Calculated properties

DFT-LDA predicts that rhombohedral Cd4MgS2Te3 [No. 160] has a V/N of 29.5 Å^3/atom.

r2SCAN meta-GGA gives MgHfCo4 [F-43m] a Drude plasma energy ħΩ_p of 4.01 eV, a root-mean-square Fermi velocity of 2.58 ×10⁵ m/s, a figure of merit ρ_0λ of 9.30 ×10⁻¹⁶ Ω m² and a degree of transport spin polarisation of 27 %.

r²SCAN with HSE06 band edges gives substitutional Si on the As site in enargite (Cu3AsS4) (in the growth environment that most promotes this defect) (remark: further charges may be stable) a charge-state -1 formation energy (E_F at the VB maximum) of 0.29 eV.

HSE06 hybrid DFT predicts that rhombohedral Ti4S9 [No. 166] has a calculated electronic band gap of 0.00 eV.

r²SCAN+rVV10 predicts that CaFI on MoSeS has an interfacial binding energy (E_b) of 12.8 meV Å⁻², an interlayer distance d of 3.62 Å and an interface dipole Δ of -0.108 eV.

HSE06 hybrid DFT predicts that a Hf–La defect pair (Hf_Zr–La_Zr) in monoclinic ZrO2 [No. 14] has a magnetic moment (q = +2) of 3 μB, a magnetic moment (q = 0) of 1 μB and a magnetic moment (q = -1) of 0 μB.

HSEsol gives a tetragonal Ag4Ti(100) slab [No. 87] (9.6 Å thick) (remark: doubtful: it includes the strain energy of another functional's geometry) a γ_surf of 1.79 J/m².

TASK predicts that a neutral Se vacancy in monoclinic Cr5Te6Se2 [No. 12] (26-atom simulation cell) has a DOS near E_F (about ±0.4 eV) of 0.335 states/eV per atom, a spin polarization ratio near the Fermi energy of 64.72 %, a total spin moment m_s of the cell of 30.32 μB and a highest spin moment of any atom of 3.756 μB.

r²SCAN+rVV10 with HSE06 band edges predicts that AlInAs2(001) [zincblende (100)]/ZnF2(100) has a ΔE_v (film relative to the substrate) of 5.31 eV and a ΔE_c (film relative to the substrate) of 0.552 eV.

r2SCAN meta-GGA predicts that a neutral Cu vacancy in rhombohedral CrCuSe2 [No. 160] (in the copper-rich limit) has an unrelaxed defect formation energy of -0.14 eV.

HSE06 hybrid DFT gives a Ge antisite on the Cu site in rhombohedral CuGePS [No. 160] (remark: further charges may be stable) an ε(+/0) − E_v of 0.62 eV and an E_c − ε(+/0) of 0.03 eV.

r²SCAN0 predicts that rock-salt CaS has a calculated electronic band gap of 4.38 eV. When CaS (Fm-3m) is measured, the band gap is 4.43 eV (roughly, an indirect gap between Γ and X, at an unstated temperature).

HSE06 hybrid DFT gives orthorhombic HgMg4SeTe4 [No. 44] an E_form of -0.92 eV per atom.

r²SCAN+rVV10 gives monoclinic C18H18Cl2N2 [No. 14] an E_form of -0.05 eV per atom.

r2SCAN meta-GGA gives monoclinic RhCoFe4 [No. 12] a C46 of 0.5 GPa.

r2SCAN meta-GGA gives orthorhombic AuZr4N2 [No. 63] an optical reflectivity R at 450 nm of 45 %, an optical reflectivity R at 550 nm of 49 %, an optical reflectivity R at 633 nm of 54 % and an optical reflectivity R at 650 nm of 54 %.